DFT results

bcc rubidium, +1.6% (001) biaxial strain by PBE+SOC → density of states within about 0.2 eV of the Fermi energy 0.754 states/eV per atom, Fermi velocity averaged over the Fermi surface 8.173 10⁵ m/s, directionally averaged bare plasma frequency 4.330 eV, in-plane Drude plasma frequency 4.322 eV, Drude plasma frequency for light polarized along c 4.344 eV, direction-averaged ρλ 22.47 10⁻¹⁶ Ω m²; vs experiment: unstrained Rb (Im-3m): plasma energy 3.65 eV (from optical plasma edge, core polarisation neglected)
zinc sulfate (space group #216), at 4.5 gigapascals by HSE06@PBE → calculated VBM–CBM gap 6.89 eV
Li2Ca (space group #227), neutral lithium vacancy, 24-site supercell by DFT (PBEsol) → mean radial displacement of the defect's first coordination shell (positive outward) -0.044 angstrom, max. displacement of host atoms 0.047 angstrom
Ti3Nb2Ge3 (space group P63/mcm) by DFT-LDA → atomic volume 16.0 Å^3/atom
HgCdSi2As4 (space group #82) by hybrid DFT (HSE06) → calculated VBM–CBM gap 0.97 eV
L21 TiRu2Al by DFT-LDA → atomic volume 13.4 Å^3/atom
YPt2Sn (space group #225), (331) slab by DFT (r2SCAN) → surface energy 0.99 J m-2
LiNi3FeO5 (space group Cm), transition: Néel by PBE+U linear response, mean field → mean-field T_N from linear-response exchange constants 389 K
Cd3PI2Br (space group #6) by HSE06+D3 → calculated VBM–CBM gap 2.16 eV
antiferrodistortive europium titanate by DFT (PBE) → maximum magnetic moment on an individual atom 6.53 μ_B, net magnetization 0.00 T, spin polarization ratio at the Fermi energy (absolute value) 0.0 %, min(E_non-FM) − EFM -8 meV per magnetic atom; vs experiment: saturation moment per atom 1.386 μB (powder, in a saturating field, 1.3 K, saturation magnetisation above 1.4 T)
PdBr2 (space group C2/c), temperature: 600, doping: 21 by DFT (r2SCAN) → inertial (conductivity) effective mass at 10²¹ electrons/cm³ and 600 K 1.03 mₑ, Fermi surface complexity factor at an electron concentration of 10²¹ cm⁻³ and 600 K 2.7, doping-optimised n-type power factor along the most favourable axis at 600 K for a 10 fs scattering time 62.6 μW/(cm K²), inertial (conductivity) effective mass at 10²¹ holes/cm³ and 600 K 3.51 mₑ, Nv*K* at 600 K for a hole density of 10²¹ cm⁻³ 0.9, best-axis power factor S²σ at optimal hole doping at 600 K for a relaxation time of 10 fs 34.4 μW/(cm K²)
wurtzite cadmium selenide (space group #186) by DFT (PBEsol) → wavenumber of the lowest-lying optical phonon at the Brillouin zone centre (negative if imaginary) 29.81 cm-1, average lattice thermal conductivity at room temperature 7.582 W/m-K, κL (⊥ c, 300 K) 7.298 W/m-K, c-axis lattice thermal conductivity at room temperature 8.150 W/m-K, orientation-averaged phonon thermal conductivity at room temperature for isotopically pure material 7.797 W/m-K; vs experiment: thermal conductivity 0.063 W/(cm K) (300 K), thermal conductivity 6.2 W/(m K) (hexagonal, point group 6mm, single crystal, in the basal plane, 293 K), thermal conductivity 6.9 W/(m K) (hexagonal, point group 6mm, single crystal, along c, 293 K)
LiZr5Sn3 (space group #193) by DFT (r2SCAN) → atomic volume 21.5 Å^3/atom
Na6BaCl8 (space group Fm-3m) by r2SCAN+rVV10 → magnetic moment per atom 0.00 μB per atom
K2BeO2 (space group #14), (11-1) slab by DFT (r2SCAN) → surface energy 0.39 J m-2
vacancy-ordered double perovskite rubidium hexabromotitanate(IV) by hybrid DFT (HSE06) → calculated VBM–CBM gap 2.60 eV